Simulation summary

We ran a hybrid's calculation of manganese's light (HSE06 ΔSCF on r2SCAN+U's structure, scaled to measurement) on LiMgPO4 (space group No. 146) and found that its Eem(Mn²⁺) is 2.35 eV.
We ran r2SCAN meta-GGA on Cu2Te2O5Br2 (space group P-4) (at 300 K) and found that its heat-carrier mean free path (median) is 13 nm, its median vg (heat carriers) is 1.6 km/s and its κ-weighted median phonon relaxation time is 8.1 ps.